Computed values

Cs2Rb2K4Pd3PtTe8 [P1] / MACE-MPA-0 (machine-learned potential) / volume 36.3 Å³ per atom
TiGeO4 [I41md] / r2SCAN / volume 9.9 Å³ per atom
KLiO [F-43m] / SOGGA / volume 16.0 Å³ per atom
HfCuSi2 [P4/nmm] / PET-OMat-S (machine-learned potential) / volume 15.3 Å³ per atom
Sr5Mn4O10(CO3) [Pm] / r2SCAN+U / volume 12.8 Å³ per atom
C19H15BrN2O [P-1] / r2SCAN+rVV10 / volume 10.1 Å³ per atom
CrPa4O10 [P-1] / r2SCAN / volume 13.1 Å³ per atom
Sc2GeO4 [Fd-3m], at 4 GPa / PBEsol / volume 12.6 Å³ per atom
Ca5SnS6 [C2/m] / r2SCAN / volume 23.5 Å³ per atom
Cu2FeGaRh2O7 [R3m] / r2SCAN+U+rVV10 / volume 11.2 Å³ per atom
rock-salt MgSe [Fm-3m], at 6 GPa / PET-OMAD-S (machine-learned potential) / volume 18.7 Å³ per atom
MgCd3SeTe3 [Pmm2], +2% uniaxial strain along [010] / optPBE-vdW / volume 34.4 Å³ per atom
CsSbTeO6 [Imma] / r2SCAN / volume 14.9 Å³ per atom
Hf3NbC2N2 [P4/mmm] / PET-OMat-S (machine-learned potential) / volume 11.9 Å³ per atom
Fe3Ir [P4/mmm], +2.4% biaxial strain in the (001) plane / PBEsol / volume 12.5 Å³ per atom
PrRh2SbN [Cmcm] / r2SCAN / volume 17.6 Å³ per atom
Ti2HfMoC4 [C2/m] / PBEsol / volume 10.5 Å³ per atom
CoNi [C2/m] / r2SCAN / volume 10.6 Å³ per atom
LiFeGeO4 [Imma] / r2SCAN+U / volume 10.2 Å³ per atom
(VO)2(SeO3)3 [P21/c] / r2SCAN / volume 13.8 Å³ per atom
HfZr5Au2N2 [I4/mmm] / MS-PBEl / volume 17.4 Å³ per atom
Sc2CoNiGa10 [P4/mmm] / r2SCAN / volume 15.8 Å³ per atom
TaNb9 [P4/mmm] / PBEsol / volume 17.4 Å³ per atom
Mg2Tc [P4/nmm] / r2SCAN / volume 18.5 Å³ per atom
NbPd2Au [Pm] / r2SCAN / volume 15.9 Å³ per atom
PtSnSe [P213] / r2SCAN+rVV10 / volume 20.8 Å³ per atom
MnNi5 [P-62m], -0.75% biaxial strain in the (0001) plane / PBEsol / volume 10.5 Å³ per atom
Co2InB2 [Cmmm] / HSE06 / volume 10.0 Å³ per atom
TiWAl10 [P312] / r2SCAN / volume 15.5 Å³ per atom
Sr2SnSe4 [P21/c] / r2SCAN+rVV10 / volume 29.4 Å³ per atom
Mg4LaIn3 [P4/mmm] / r2SCAN+SOC / volume 26.3 Å³ per atom
BaCaGa4O8 [P-31m] / r2SCAN / volume 13.7 Å³ per atom [measured: BaCaGa4O8 (Imm2): volume = 14.01 Å³/atom (293 K, diffraction)]